MACE-MPA-0 (machine-learned potential) run on strontium copper oxychloride [I4/mmm, no. 139] finished: volume = 18.4 Å^3/atom [experiment: volume = 17.63 Å³/atom (diffraction)]
GFN1-xTB (tight binding) run on InGa6As6Sb [R3m] finished: volume = 24.9 Å^3/atom
DFT-PBEsol run on Zr2SiP3 [P-4m2, no. 115] finished: volume = 16.3 Å^3/atom
DFT-r2SCAN run on Ni4PdAu [F-43m, no. 216] finished: volume = 12.4 Å^3/atom
DFT-PBEsol run on CaMg2Ir [Cmcm, no. 63] finished: volume = 21.6 Å^3/atom
DFT-r2SCAN run on Zr3TaN4 [P4/mmm, no. 123] finished: volume = 11.7 Å^3/atom
PET-OMat-S (machine-learned potential) run on Be4MgSe4Te [Imm2, no. 44] finished: volume = 20.1 Å^3/atom
DFT-r2SCAN run on NpO(PO4) [Pnma, no. 62] finished: volume = 14.8 Å^3/atom
r²SCAN+rVV10 run on LiBa2LaTe4 [P2/m, no. 10] finished: volume = 37.5 Å^3/atom
DFT-r2SCAN run on Sr2Ca5Sn3N2 [Cmmm, no. 65] finished: volume = 25.5 Å^3/atom
DFT-r2SCAN run on SrPtPuO6 [P-31c, no. 163] finished: volume = 15.0 Å^3/atom
r²SCAN+rVV10 run on Sc3SiS2 [C2/m, no. 12] finished: volume = 18.6 Å^3/atom
DFT-r2SCAN run on TiIr2 [Immm, no. 71] finished: volume = 14.7 Å^3/atom
DFT-PBEsol run on HfTiCo2B6 [C2/m, no. 12], 2 + 2 superlattice finished: volume = 8.5 Å^3/atom
rev-vdW-DF2 run on fluorine [Fmmm, no. 69], at 6 GPa finished: volume = 10.9 Å^3/atom
rigid-ion Morse (force field) run on ilmenite-type zinc metatitanate, +0.5% uniaxial strain along [0001] finished: volume = 10.4 Å^3/atom